Simulation summary

KAgC2 (space group P4/mmm) / r2SCAN / net magnetic moment μ 0.00 Bohr magnetons per atom
SbPO4 (antimony phosphate) (space group P21/m) / r2SCAN / calculated E_P at the smallest direct gap 2.55 eV
V4AlTe8 (space group F-43m) / SevenNet-0 (machine-learned potential) / bulk modulus B 18 GPa
B2AlP2Sb (space group P3m1) / LDA / minimum optical phonon frequency ω_min at the Γ point (imaginary modes negative) 93.98 1/cm
CaZn(SCN)4 (space group I-4) / r2SCAN / formation energy per atom -0.21 eV atom⁻¹
NbNiSn (space group F-43m) / r2SCAN / ρ_calc 8.42 g/cm3 / cohesive energy E_c 4.97 eV atom⁻¹ / density of states at the Fermi level 1.12 per eV per atom
Ba (barium) (space group I4/mmm) / r2SCAN / density of states within about 0.4 eV of the Fermi energy 1.419 states/eV per atom / Drude plasma energy ħω_p averaged over directions 2.902 eV / (ρλ)_avg over directions 25.38 10⁻¹⁶ Ω m² / energy relative to the body-centred cubic (bcc) structure 0.25 meV per atom
Hg2BO3 (space group C2/m) / r²SCAN+rVV10 / ρ_calc 8.29 g/cm3 / E_compound − E_competing phases 118 meV per atom / cohesive energy E_c 3.93 eV atom⁻¹
K3Cu3P2 (space group R-3m) / r2SCAN / ε_elec from r2SCAN 6.94
Rb4Cu4S5 (space group Cmmm) / r2SCAN / formation energy per atom -0.80 eV atom⁻¹
ZrTaCoB6 (space group Pmma) / r2SCAN / volume per atom 8.9 Å³/atom
Cs3NiO2(CO3) (space group P-1) / r²SCAN+U / ρ_calc 4.01 g/cm3 / E_compound − E_competing phases 31 meV per atom
brucite (MgH2O2) / r²SCAN+D3(BJ) / calculated electronic band gap 5.37 eV
zinc-blende gallium phosphide (space group F-43m) / PBE+D3(BJ) / orientationally averaged effective hole mass (harmonic average) 0.214 mₑ; vs measured: hole mass = 0.6 m_e (weighted average)
ZnBe4Se5 (space group I-4m2), temperature: 300, bands: hse06, carriers: holes, doping: 19 / AMSET (r²SCAN's bands fitted to HSE06's, with spin-orbit coupling) / AMSET-calculated hole mobility μ_h at room temperature 79 cm2/V·s / hole drift mobility along the second-best axis at room temperature from AMSET 87 cm2/V·s / relative contribution of polar optical phonons to hole scattering in the pure crystal at room temperature 87 % / 1/τ_POP (holes, pure crystal, 300 K) 29.7 per ps / μ_h (p = 10¹⁹ cm⁻³, 300 K, AMSET) 47 cm2/V·s / AMSET-predicted p-type electrical conductivity at a carrier density of 10¹⁹ cm⁻³ and T = 300 K 75 S/cm
Ni2Zn2Ga (space group I4/mmm) / r2SCAN / volume per atom 12.1 Å³/atom
fluorite cadmium fluoride, at 9 GPa / PET-OMAD-S+D3(BJ) (machine-learned potential) / volume per atom 12.0 Å³/atom; vs measured: CdF2 (Fm-3m) at ambient pressure: volume = 13.03 Å³/atom (diffraction)
Al2V2O(BO3)3 (space group P321) / PBE / ρ_calc 3.03 g/cm3 / E_compound − E_competing phases 57 meV per atom / cohesive energy E_c 6.44 eV atom⁻¹ / density of states at the Fermi level 0.18 per eV per atom
Mg3NF3 (space group Pm-3m), -1.2% biaxial strain in the (111) plane / PBEsol / E(ε) − E(0) 2.964 meV per atom / average of the two in-plane principal stresses (tension taken as positive) -3.310 GPa
beta-MgCl2 (space group P-3m1), sheet, 2 layers / PBE+D3(BJ) / cleavage energy 0.21 J m-2
PdUO4 (space group P-1), no spin / r2SCAN / shear elastic modulus 35 GPa / E-modulus 91 GPa
ordered Sn0.3Ge0.3Si0.4 (space group Imm2), +0.75% biaxial strain in the (001) plane / MACE-MPA-0 (machine-learned potential) / volume per atom 25.4 Å³/atom
MnRhIrGe (space group P4/nmm) / r2SCAN (remark: the magnetic order is undecided) / max. atomic moment 3.85 Bohr magnetons / saturation magnetic polarisation J_s 1.05 T / magnitude of the spin polarisation of the Fermi-level density of states 91 % / energy advantage of parallel spin alignment over the best alternative arrangement 1 meV per magnetic atom
Cr2(CN2)3 (chromium carbodiimide) (space group C2/m) / r2SCAN / ρ_calc 3.06 g/cm3 / E_compound − E_competing phases 76 meV per atom / cohesive energy E_c 5.57 eV atom⁻¹